Simulation summary

Task: estimate the G0W0 from HSE06 result for Na2In2GeS6 (Cc, No. 9) (r2SCAN+rVV10 optimized structure).
Answer: calculated band gap E_g 4.22 eV
As measured, it has a band gap of 3.17 eV (powder, 298 K, UV-vis diffuse reflectance).

Task: estimate the N12-SX result for AgSnBi (I4mm, No. 107).
Answer: calculated band gap E_g 0.00 eV

Task: estimate the HSE06 hybrid DFT result for a statistically disordered mixed crystal of Cu2Cd0.6Zn0.4GeTe4 (I-42m, No. 121).
Answer: calculated band gap E_g 0.56 eV

Task: estimate the TASK result for CsCuS6 (P-1, No. 2) (r2SCAN+rVV10 optimized structure).
Answer: calculated band gap E_g 1.40 eV
Experimentally, it has a band gap of 2.2 eV.

Task: estimate the HSE06 hybrid DFT result for Ag2HgSnSe4 (Pmn21).
Answer: calculated band gap E_g 0.43 eV

Task: estimate the r2SCAN+rVV10 result for ordered PbTe0.5Se0.5 (R-3m, No. 166).
Answer: calculated band gap E_g 0.80 eV
In the lab, PbTe0.5Se0.5 (alloy, Fm-3m) shows a band gap of 0.3 eV (300 K, optical gap).

Q: What does DFT (PBEsol) give for calcium nitride hydride (R-3m, No. 166)?
A: The calculated band gap E_g is 1.96 eV.

Q: What does HSE06 hybrid DFT give for Na3BaCa2BiSb2 (Amm2, No. 38)?
A: The calculated band gap E_g is 1.25 eV.

Q: What does HSE06 hybrid DFT give for monoclinic VTe2 (C2/m)?
A: The calculated band gap E_g is 0.00 eV.

Q: What does HSE06 hybrid DFT give for Al5AsSb4 (R3m)?
A: The calculated band gap E_g is 1.06 eV.

Task: estimate the HSE06 hybrid DFT result for BaTeSe (C2, No. 5).
Answer: calculated band gap E_g 1.23 eV

Task: estimate the HSE06 hybrid DFT result for Sr3YbIrO6 (R-3c, No. 167).
Answer: calculated band gap E_g 2.93 eV

Task: estimate the r2SCAN meta-GGA result for DyCuOSe (P4/nmm, No. 129) (remark: 4f levels left out).
Answer: calculated band gap E_g 1.73 eV

Q: What does HSE06 hybrid DFT give for NaBiGeS3 (P21/m)?
A: The calculated band gap E_g is 1.59 eV.

Q: What does HSE06 hybrid DFT give for Ag2ZnCdInGa (Pm) (2 + 2 superlattice)?
A: The calculated band gap E_g is 0.00 eV.

Task: estimate the r2SCAN meta-GGA result for BeTl2GeTe4 (Fmm2, No. 42) (remark: doubtful: the gap is so narrow that the bands may be crossed or inverted).
Answer: calculated band gap E_g 0.03 eV

Task: estimate the HSE06 hybrid DFT result for Cr4(P4O13)(PO4)(P2O7) (P-1, No. 2).
Answer: calculated band gap E_g 0.00 eV

Q: What does HSE12 give for the (1 1 0) face of YScAgCu (F-43m, No. 216) (d_slab = 9.7 Å)?
A: The calculated band gap E_g is 0.00 eV.

Task: estimate the r2SCAN meta-GGA result for MgCrN2 (Pna2_1, No. 33).
Answer: calculated band gap E_g 0.00 eV

Task: estimate the HSE06 hybrid DFT result for In3GaAl2N6 (P3m1) (+1.2% biaxial strain in the (0001) plane).
Answer: calculated band gap E_g 1.65 eV

Q: What does evGW0@PBEsol give for Cs2PbS2O8 (R-3m, No. 166)?
A: The calculated band gap E_g is 6.44 eV.

Q: What does HSE06 hybrid DFT give for YZrZn2 (Fm-3m, No. 225)?
A: The calculated band gap E_g is 0.00 eV.

Task: estimate the r2SCANh result for Hf2ZrN4 (C2/m, No. 12).
Answer: calculated band gap E_g 1.86 eV

Q: What does r2SCAN meta-GGA give for NiAuAl (I4mm)?
A: The calculated band gap E_g is 0.00 eV.

Q: What does HSE06 hybrid DFT give for NiPd4Pt2 (Cmmm)?
A: The calculated band gap E_g is 0.00 eV.

Task: estimate the HSE06 hybrid DFT result for La2PdSe3 (Pnma).
Answer: calculated band gap E_g 0.77 eV

Task: estimate the GW (G0W0 from r2SCAN) result for RbFe(SO4)2 (P-3, No. 147).
Answer: calculated band gap E_g 4.38 eV

Q: What does HSE06 hybrid DFT give for C8H7BrN2 (P21/c)?
A: The calculated band gap E_g is 3.81 eV.

Task: estimate the DFT (PBEsol) result for In6As2PSb3 (C2/m, No. 12).
Answer: calculated band gap E_g 0.00 eV

Q: What does HSE06 hybrid DFT give for AuGaSe2 (I-42d) (on the lattice of AgGaSe2)?
A: The calculated band gap E_g is 0.19 eV.

Task: estimate the HSE06 hybrid DFT result for C16H12N2O4PbS (P-1).
Answer: calculated band gap E_g 3.08 eV

Q: What does HSE06 hybrid DFT give for PrAgAsP (Pnma, No. 62) (remark: 4f levels left out)?
A: The calculated band gap E_g is 0.00 eV.